Computed values

Compound, Symmetry, measured, Theory, Result
C6Cr23, #225, -, PBEsol, spin moment of Cr 0.00 μB
L12-ordered CrPt3, -, "ordered moment 2.88 μB (for Cr, polarized neutron diffraction), ordered moment 0.27 μB (Cu3Au type, for Pt, ordered state)", vdW-DF2, spin moment of Cr 3.13 μB; spin moment of Pt 0.00 μB
spinel CdCr2O4, -, -, HSE06+D3, spin moment of Cr 2.46 μB
Cr2HgS4, #227, "ordered moment 2.7 μB (for Cr, 1.5 K, neutron powder diffraction)", rVV10, spin moment of Cr 2.69 μB